Computed values

crystal	symmetry	case	method	remark	result	lab value
tetragonal Cs$_{2}$CaCdP$_{2}$ (cesium calcium cadmium phosphide)	#115	-	DFT-HSE06	-	computed least direct gap 1.86 eV; computed band gap with spin-orbit coupling 1.74 eV	-
orthorhombic intermetallic Zr$_{3}$Zn$_{3}$Al$_{2}$	#63	-	DFT-r2SCAN	-	states at the Fermi level per eV per atom of its element (Zr 4d) 1.25; states at the Fermi level per eV per atom of its element (Zn 3d) 0.026; states at the Fermi level per eV per atom of its element (Al 3p) 0.26	-
ZrAl$_{3}$/GaAs(100)	-	-	DFT-r2SCAN	-	interface energy 0.85 J/m²	-
Ti5V2O13	P-1	-	r2SCAN+U	-	largest atomic moment 1.48 μB; magnetisation 0.00 T; lead of parallel spins over the best other order -20 meV per magnetic atom	-
cubic perovskite EuPdH$_{3}$	-	-	DFT-r2SCAN	-	interband ε2 (0.5 eV) 53; interband ε2 (0.75 eV) 25; interband ε2 (1 eV) 6.2; interband ε2 (1.25 eV) 1.2; interband ε2 (1.5 eV) 1.5; interband ε2 (2 eV) 3.4	-
monoclinic Hg1 In4 Se1 Te2	#8	-	DFT-HSE06	-	computed least direct gap 1.00 eV; computed band gap with spin-orbit coupling 0.80 eV	-
Mg10Si3O14F4	Pnnm	-	DFT-r2SCAN	-	mean on site force constant (Mg) 201 N/m; mean on site force constant (Si) 621 N/m; mean on site force constant (O) 276 N/m; mean on site force constant (F) 149 N/m	-
cubic As1 Pt1 Sb1	#198	temperature: 900, bands: hse06, carriers: holes, doping: 19	AMSET without the carriers' screening of phonons (r2SCAN's bands fitted to HSE06's, with spin-orbit coupling)	-	rate at which polar phonons scatter holes in the pure crystal at 900 K 20.9 per ps; Seebeck coefficient with 10¹⁹ holes per cm³ at 900 K by AMSET 128 μV/K	-
thortveitite-type scandium pyrogermanate	-	+1.5% biaxial strain in the (100) plane, other dimensions held	DFT-HSE06	-	computed band gap 6.11 eV	-
infinite-layer SrFeO$_{2}$	-	temperature: 300, grain: 50	r2SCAN+U	-	share of the heat-carrying phonons' scattering that is by four-phonon collisions at 300 K by the Boltzmann equation in r2SCAN+U 8.2 %; free path beyond which half of the heat is carried at 300 K by the Boltzmann equation in r2SCAN+U 9.4 nm; share of the lattice thermal conductivity in r2SCAN+U at 300 K that is left in grains of 50 nm 70 %	-
tetragonal ZnBeSe$_{2}$ (zinc beryllium selenide)	#122	free carriers (electrons)	r2SCAN + SOC	-	Seebeck coefficient at 900 K (doping 1e+18 per cm³) -596 μV/K; Seebeck coefficient at 900 K (doping 1e+19 per cm³) -401 μV/K; Seebeck coefficient at 900 K (doping 1e+20 per cm³) -224 μV/K; Seebeck coefficient at 900 K (doping 1e+21 per cm³) -109 μV/K	-
monoclinic Bi1 In1 S2 Se1	#11	-	HSE06 + SOC	-	undoped conductivity over relaxation time (best conducting, 900 K) 0.0062 ×10¹⁸ per Ω m s; undoped conductivity over relaxation time (second, 900 K) 0.0023 ×10¹⁸ per Ω m s; undoped conductivity over relaxation time (third, 900 K) 0.0010 ×10¹⁸ per Ω m s	-
cubic intermetallic Nb$_{3}$Ru	#225	at 10 GPa	DFT-HSE06	-	lowest optical phonon at the zone centre (negative if imaginary) 216.1 cm⁻¹	-
hexagonal Cr6 Ge5 Si1 Ti3 Zr3	#189	-	DFT-r2SCAN	-	net moment 0.61 μB per atom	-
PdIn on α-Ga2O3(0001)	-	-	r2SCAN with HSE06 band edges	this method failed its lab check	electron barrier 1.33 eV; hole barrier 3.29 eV	-
CrB-type tantalum monoboride	-	-	DFT-r2SCAN	-	shear modulus 228 GPa; Young's modulus 547 GPa; Poisson ratio 0.20; density 14.2 g/cm³; hydrostatic bulk modulus 301 GPa; universal anisotropy index 0.10	density = 14.29 g/cm³ (orthorhombic, X-ray density), bulk modulus = 302 GPa (compression measurement)
monoclinic RbBaBiF$_{6}$ (rubidium barium bismuth fluoride)	#9	-	PET-MAD corrected by r2SCAN+U, by classical dynamics	-	activation energy of F's diffusion in the perfect crystal, in dynamics under a potential corrected by DFT 0.32 eV; log10 of F's tracer diffusion coefficient (or its upper limit) at 800 K in the perfect crystal, in dynamics under a potential corrected by DFT -5.08 cm²/s; log ionic conductivity of F (or its upper limit) at 800 K in the perfect crystal -0.11 log₁₀ of S/cm	-
monoclinic Br4 Cs2 Np1 O2	#12	-	r2SCAN+U	-	density 4.70 g/cm³	-
orthorhombic intermetallic Y$_{2}$Pd$_{4}$Zn$_{3}$	#64	-	DFT-r2SCAN	-	field gradient Vzz (Y) 2.68 ×10²¹ V/m²; field gradient's asymmetry (Y) 0.47	-
rhombohedral intermetallic Sr$_{2}$Ir$_{5}$Ga$_{2}$	#166	(0001) facet	DFT-r2SCAN	-	adsorption energy of whole N2 in r2SCAN -1.68 eV	-
ScTaCr4	F-43m	-	DFT-r2SCAN	-	mean Bader basin volume (Sc) 9.9 Å³; mean Bader basin volume (Ta) 17.4 Å³; mean Bader basin volume (Cr) 14.2 Å³	-
amorphous Sb26As23Ge21Te30	-	-	r2SCAN+rVV10	a learned potential made the glass	density 5.601 g/cm³; Young's modulus 29.240 GPa; mean coordination 3.003; mean bond length 2.697 Å; formation energy 0.080 eV/atom	-
AgTiMoO6	P1	-	DFT-HSE06	-	electronic permittivity 6.48; refractive index 2.55; birefringence 0.619; reflectance below the gap 0.190; electronic polarisability 16.8 Å³ per formula unit	-
La3Ga5ZrO14	P321	at 600 K	DFT-r2SCAN	-	median free path (heat carriers) 2.1 nm; median speed (heat carriers) 2.1 km/s; median lifetime (heat carriers) 0.91 ps	-